DFT results

crystal & symmetry & case & functional & remark & calculated band-gap energy [eV] & experiment \\
\hline
AgAsSe2 & R-3m & - & DFT-r2SCAN & - & 0.11 & AgAsSe2 (rocksalt (B1), Fm-3m): band gap 0.9 eV \\
K$_{4}$HfTe$_{4}$ & #62 & - & DFT-HSE06 & - & 3.24 & - \\
KBeB$_{2}$N$_{3}$ & #167 & - & DFT-r2SCAN & - & 1.75 & - \\
Sr$_{2}$CaZnSn$_{2}$ & #26 & - & DFT-HSE06 & - & 0.16 & - \\
YNiSb & F-43m & +3.6% biaxial strain in the (001) plane, other dimensions held & HSEsol & - & 0.28 & - \\
wurtzite BP & - & - & GW (G0W0 from PBE) & - & 1.65 & BP (sphalerite): band gap 2.1 eV (298 K, approximate) \\
InTe & #225 & - & AM05 & - & 0.00 & InTe (I4/mcm): band gap 0.22 eV (polycrystal, optical absorption) \\
half-Heusler ScNiSb & #216 & at 5 GPa & DFT-HSE06 & - & 0.43 & ScNiSb (F-43m) at ambient pressure: band gap 0.38 eV (Arrhenius fit of resistivity) \\
Sr$_{3}$Cd$_{3}$Sb$_{4}$ & #220 & - & DFT-HSE06 & - & 1.02 & - \\
NaSnCl$_{3}$ & #161 & - & DFT-HSE06 & - & 4.44 & - \\
KSb$_{2}$Cl$_{7}$ & #46 & - & DFT-HSE06 & - & 4.23 & - \\
rock-salt SrO(001) surface & - & t$_{film}$ = 15.4 Å & PBE+D4 & - & 2.70 & bulk SrO (Fm-3m): band gap 5.7 eV \\
NaTaKr$_{2}$F$_{6}$ & #225 & - & DD-r2SCANH with spin-orbit coupling & - & 9.87 & - \\
Hf3GeO8 & I-42m & - & DFT-HSE06 & - & 6.39 & - \\
antifluorite Li$_{2}$Se & - & - & DFT-HSE06 & - & 3.85 & - \\
Tm2Ru3Al & P63/mmc & - & DFT-r2SCAN & 4f levels left out & 0.00 & - \\